Crystal; Space group; Theory; Remark; Result; experiment
foordite (tin niobate); -; r2SCAN; -; "lattice constant a 17.167 Å; lattice constant b 4.890 Å; lattice constant c 5.583 Å"; SnNb2O6 (C2/c): a = 17.12 Å (film, 20 nm, X-ray diffraction, on the paper's own axes)
trigonal InGa₇Se₅S₃; P3m1, trigonal; rev-vdW-DF2; -; hole mass (harmonic mean over directions) 0.264 m_e; -
monoclinic Cs₂Pb₂NpS₆; C2/m, monoclinic; HSE06; -; theoretical band gap 1.40 eV; -
a-S₀.₅Ge₀.₃Te₀.₂; -; r²SCAN+rVV10; a learned potential made the glass; density 3.56 g/cm³; -